DFT results

Within DFT (r2SCAN), lanthanum orthovanadate (LaVO4) (I4_1/a) (started as I41/a) is found to have a lowest optical phonon frequency at Γ (imaginary shown as negative) of 106.3 cm⁻¹, an average linear CTE at 300 K of 6.960 10⁻⁶/K, a heat-capacity-weighted average of the mode Grüneisen parameters at 300 K of 1.228, a C_p(300 K) of 114.12 J/(mol K) and an absolute entropy at 298.15 K of 122.52 J/(mol K). As measured, LaVO4 (P21/c) has a linear thermal expansion coefficient of 9.74 10⁻⁶/K (303 to 1173 K, high-temperature powder XRD). Within DFT (r2SCAN), the Fe-Co-Al compound FeCoAl2 (Fm-3m) (at 10 GPa) is found to have a lowest optical phonon frequency at Γ (imaginary shown as negative) of 280.8 cm⁻¹, an average linear CTE at 300 K of 6.529 10⁻⁶/K, a heat-capacity-weighted average of the mode Grüneisen parameters at 300 K of 1.457, a C_p(300 K) of 84.96 J/(mol K) and an absolute entropy at 298.15 K of 76.20 J/(mol K). the Ti-Rh compound Ti2Rh (I4/mmm) was studied in DFT (r2SCAN), where its lowest optical phonon frequency at Γ (imaginary shown as negative) equals 176.1 cm⁻¹, its average linear CTE at 300 K equals 8.137 10⁻⁶/K, its heat-capacity-weighted average of the mode Grüneisen parameters at 300 K equals 1.679, its C_p(300 K) equals 70.14 J/(mol K) and its absolute entropy at 298.15 K equals 81.81 J/(mol K). Within DFT (PBEsol), Sc2AlN3 (P21/m) is found to have a lowest optical phonon frequency at Γ (imaginary shown as negative) of 170.3 cm⁻¹, an average linear CTE at 300 K of 8.214 10⁻⁶/K, a heat-capacity-weighted average of the mode Grüneisen parameters at 300 K of 1.843, a C_p(300 K) of 111.78 J/(mol K) and an absolute entropy at 298.15 K of 87.24 J/(mol K). lautite (CuAsS) was studied in DFT (PBEsol), where its lowest optical phonon frequency at Γ (imaginary shown as negative) equals 41.64 cm⁻¹, its average linear CTE at 300 K equals 8.106 10⁻⁶/K, its heat-capacity-weighted average of the mode Grüneisen parameters at 300 K equals 0.956, its C_p(300 K) equals 69.36 J/(mol K) and its absolute entropy at 298.15 K equals 97.59 J/(mol K). Experiment gives it a standard entropy of 109 J/(mol K) (298 K, EMF with Cu+ solid electrolyte). Within DFT (PBEsol), NbW (Cmmm) is found to have a lowest optical phonon frequency at Γ (imaginary shown as negative) of 169.9 cm⁻¹, an average linear CTE at 300 K of 5.406 10⁻⁶/K, a heat-capacity-weighted average of the mode Grüneisen parameters at 300 K of 1.704, a C_p(300 K) of 48.10 J/(mol K) and an absolute entropy at 298.15 K of 63.02 J/(mol K). Within DFT (r2SCAN), La4O (lanthanum oxide) (Pm-3m) is found to have a lowest optical phonon frequency at Γ (imaginary shown as negative) of 69.36 cm⁻¹, an average linear CTE at 300 K of 13.10 10⁻⁶/K, a heat-capacity-weighted average of the mode Grüneisen parameters at 300 K of 1.267, a C_p(300 K) of 126.25 J/(mol K) and an absolute entropy at 298.15 K of 235.55 J/(mol K). Within DFT (r2SCAN), the Sc-Ru-Ir compound Sc2RuIr (P4/mmm) is found to have a lowest optical phonon frequency at Γ (imaginary shown as negative) of 133.7 cm⁻¹, an average linear CTE at 300 K of 7.976 10⁻⁶/K, an α_⊥c(300 K) of 7.806 10⁻⁶/K, a c-axis coefficient of thermal expansion (CTE) at 300 K of 8.314 10⁻⁶/K, a heat-capacity-weighted average of the mode Grüneisen parameters at 300 K of 1.684 and a C_p(300 K) of 95.08 J/(mol K). Within PET-OMAD-S (machine-learned potential), Sc6Ga2N (scandium gallium nitride) (Fm-3m) is found to have a lowest optical phonon frequency at Γ (imaginary shown as negative) of 71.43 cm⁻¹, an average linear CTE at 300 K of 11.03 10⁻⁶/K, a heat-capacity-weighted average of the mode Grüneisen parameters at 300 K of 1.292, a C_p(300 K) of 206.01 J/(mol K) and an absolute entropy at 298.15 K of 262.44 J/(mol K). Within DFT (r2SCAN), BaAs2Sb (C2/m) is found to have a lowest optical phonon frequency at Γ (imaginary shown as negative) of 20.98 cm⁻¹, an average linear CTE at 300 K of 15.00 10⁻⁶/K, a heat-capacity-weighted average of the mode Grüneisen parameters at 300 K of 1.201, a C_p(300 K) of 98.12 J/(mol K) and an absolute entropy at 298.15 K of 176.88 J/(mol K). B19 NbPt was studied in DFT (r2SCAN), where its lowest optical phonon frequency at Γ (imaginary shown as negative) equals 84.35 cm⁻¹, its average linear CTE at 300 K equals 8.061 10⁻⁶/K, its heat-capacity-weighted average of the mode Grüneisen parameters at 300 K equals 2.394, its C_p(300 K) equals 49.66 J/(mol K) and its absolute entropy at 298.15 K equals 71.96 J/(mol K). the Ti-Cu compound TiCu2 (P6/mmm) was studied in DFT (PBEsol), where its lowest optical phonon frequency at Γ (imaginary shown as negative) equals 84.30 cm⁻¹, its average linear CTE at 300 K equals 11.49 10⁻⁶/K, its α_⊥c(300 K) equals 10.60 10⁻⁶/K, its c-axis coefficient of thermal expansion (CTE) at 300 K equals 13.27 10⁻⁶/K, its heat-capacity-weighted average of the mode Grüneisen parameters at 300 K equals 1.699 and its C_p(300 K) equals 72.45 J/(mol K). the Mg-Sr-Cu compound MgSrCu2 (P6_3/mmc) was studied in PET-OMAD-S (machine-learned potential), where its lowest optical phonon frequency at Γ (imaginary shown as negative) equals 46.11 cm⁻¹, its average linear CTE at 300 K equals 21.23 10⁻⁶/K, its heat-capacity-weighted average of the mode Grüneisen parameters at 300 K equals 1.292, its C_p(300 K) equals 97.68 J/(mol K) and its absolute entropy at 298.15 K equals 160.64 J/(mol K). Within DFT (PBEsol), MgAs2 (magnesium arsenide) (I4_122) is found to have a lowest optical phonon frequency at Γ (imaginary shown as negative) of 73.13 cm⁻¹, an average linear CTE at 300 K of 4.673 10⁻⁶/K, a heat-capacity-weighted average of the mode Grüneisen parameters at 300 K of 0.345, a C_p(300 K) of 69.87 J/(mol K) and an absolute entropy at 298.15 K of 103.17 J/(mol K). Sc2InN3 (scandium indium nitride) (P2/m) was studied in PET-OMAD-S (machine-learned potential), where its lowest optical phonon frequency at Γ (imaginary shown as negative) equals 121.3 cm⁻¹, its average linear CTE at 300 K equals 9.473 10⁻⁶/K, its heat-capacity-weighted average of the mode Grüneisen parameters at 300 K equals 1.925, its C_p(300 K) equals 121.26 J/(mol K) and its absolute entropy at 298.15 K equals 114.42 J/(mol K). Within DFT (r2SCAN), NiAs-type scandium monotelluride (ScTe) is found to have a lowest optical phonon frequency at Γ (imaginary shown as negative) of 119.3 cm⁻¹, an average linear CTE at 300 K of 12.25 10⁻⁶/K, an α_⊥c(300 K) of 11.41 10⁻⁶/K, a c-axis coefficient of thermal expansion (CTE) at 300 K of 13.92 10⁻⁶/K, a heat-capacity-weighted average of the mode Grüneisen parameters at 300 K of 1.494 and a C_p(300 K) of 49.58 J/(mol K).